First-principles data

tetragonal Ni8Sb (No. 139)
functional: PBEsol+DMFT
electronic heat capacity coefficient γ: 69.615 mJ/(mol K²)

hexagonal MoP (molybdenum phosphide) (No. 187)
functional: PBEsol+DMFT
electronic heat capacity coefficient γ: 2.006 mJ/(mol K²)
observed: Sommerfeld coefficient 2.38 mJ/(mol K²) (from the heat capacity, on a single crystal)

TiAu2 (I4/mmm), -1.5% biaxial strain in the (110) plane
functional: PBEsol+DMFT
electronic heat capacity coefficient γ: 5.841 mJ/(mol K²)

tetragonal TaNb2Ge2 (No. 127), (100)-oriented surface, 10.2 Å film
functional: PBEsol+DMFT
electronic heat capacity coefficient γ: 5.430 mJ/(mol K²)

Ta2Nb2GeSi (P4mm)
functional: PBEsol+DMFT
electronic heat capacity coefficient γ: 7.380 mJ/(mol K²)

tetragonal Sc3FeRh2 (No. 123)
functional: PBEsol+DMFT
electronic heat capacity coefficient γ: 18.984 mJ/(mol K²)

CdCo2P2 (I4/mmm), +1.5% biaxial strain in the (100) plane, other dimensions held
functional: PBEsol+DMFT
electronic heat capacity coefficient γ: 13.675 mJ/(mol K²)

rhombohedral PtPdNi2 (No. 160)
functional: PBEsol+DMFT
electronic heat capacity coefficient γ: 51.84 mJ/(mol K²)

tetragonal YCoSb2 (No. 129), (100)-oriented surface, 8.5 Å film
functional: PBEsol+DMFT
electronic heat capacity coefficient γ: 16.016 mJ/(mol K²)

hcp Ni (P63/mmc), +3% uniaxial strain along [0001]
functional: PBEsol+DMFT
electronic heat capacity coefficient γ: 27.75 mJ/(mol K²)
observed: unstrained Ni (Fm-3m): Sommerfeld coefficient 7.02 mJ/(mol K²) (low-temperature specific heat)

Ti3NiS6 (R-3), +1.6% biaxial strain in the (0001) plane
functional: PBEsol+DMFT
electronic heat capacity coefficient γ: 12.60 mJ/(mol K²)
observed: unstrained Ni0.3333TiS2 (alloy): Sommerfeld coefficient 10 mJ/(mol K²)

beta-molybdenum digermanide (MoGe2), -0.8% uniaxial strain along [001]
functional: PBEsol+DMFT
electronic heat capacity coefficient γ: 1.023 mJ/(mol K²)

VSn2PtS8 (P2/m), -3.6% uniaxial strain along [100]
functional: PBEsol+DMFT
electronic heat capacity coefficient γ: 26.34 mJ/(mol K²)

Fe4Ga3Ge (P4/mmm)
functional: PBEsol+DMFT
electronic heat capacity coefficient γ: 46.392 mJ/(mol K²)

orthorhombic Zr3NiO (No. 63), +1% biaxial strain in the (001) plane
functional: PBEsol+DMFT
electronic heat capacity coefficient γ: 8.945 mJ/(mol K²)

tetragonal Cr5Ir (No. 123), at 2 GPa
functional: PBEsol+DMFT
electronic heat capacity coefficient γ: 19.218 mJ/(mol K²)

TiCu2 (P63/mmc)
functional: PBEsol+DMFT
electronic heat capacity coefficient γ: 20.709 mJ/(mol K²)

B2 TiRu (Pm-3m)
functional: PBEsol+DMFT
electronic heat capacity coefficient γ: 1.288 mJ/(mol K²)

tetragonal BaMnP (No. 129)
functional: PBEsol+DMFT
electronic heat capacity coefficient γ: 32.64 mJ/(mol K²)

monoclinic Ag2TiInO4 (No. 12)
functional: PBEsol+DMFT
remark: not the ground state
electronic heat capacity coefficient γ: 65.160 mJ/(mol K²)

cubic KBaV2O6 (No. 225), on the lattice of KBaTa2O6
functional: PBEsol+DMFT
electronic heat capacity coefficient γ: 12.22 mJ/(mol K²)

tetragonal Cr2Mn3Al (No. 123)
functional: PBEsol+DMFT
electronic heat capacity coefficient γ: 12.522 mJ/(mol K²)

tetragonal Ba2MoO4 (No. 139), (001)-oriented surface, 6.7 Å film
functional: PBEsol+DMFT
electronic heat capacity coefficient γ: 18.431 mJ/(mol K²)

Cu3InO6 (Cmmm)
functional: PBEsol+DMFT
electronic heat capacity coefficient γ: 26.54 mJ/(mol K²)

tetragonal Ti4MoNi (No. 123)
functional: PBEsol+DMFT
electronic heat capacity coefficient γ: 24.522 mJ/(mol K²)

tetragonal Co6SiSb (No. 123), -1.5% uniaxial strain along [001]
functional: PBEsol+DMFT
electronic heat capacity coefficient γ: 59.256 mJ/(mol K²)

gamma-TiAl (P4/mmm)
functional: PBEsol+DMFT
electronic heat capacity coefficient γ: 5.840 mJ/(mol K²)

tetragonal FeCu2Al4 (No. 139)
functional: PBEsol+DMFT
electronic heat capacity coefficient γ: 11.256 mJ/(mol K²)

rhombohedral NbSeS (No. 166)
functional: PBEsol+DMFT
electronic heat capacity coefficient γ: 5.370 mJ/(mol K²)

tetragonal TmFe4Si2 (No. 136), (100)-oriented surface, 6.9 Å film
functional: PBEsol+DMFT
electronic heat capacity coefficient γ: 127.19 mJ/(mol K²)

orthorhombic ordered TiBr2.5Cl0.5 (No. 38)
functional: PBEsol+DMFT
electronic heat capacity coefficient γ: 17.088 mJ/(mol K²)

hexagonal Nb4ZnSnC2 (No. 187)
functional: PBEsol+DMFT
electronic heat capacity coefficient γ: 11.520 mJ/(mol K²)